DFT results

- Dy2Tl [Pmmn]: r²SCAN volume 28 Å³ per atom; vs expt.: Dy2Tl (P63/mmc): volume 26.98 Å³/atom (diffraction)
- YSi3 [Cmcm, no. 63], at 2 GPa: r²SCAN volume 19 Å³ per atom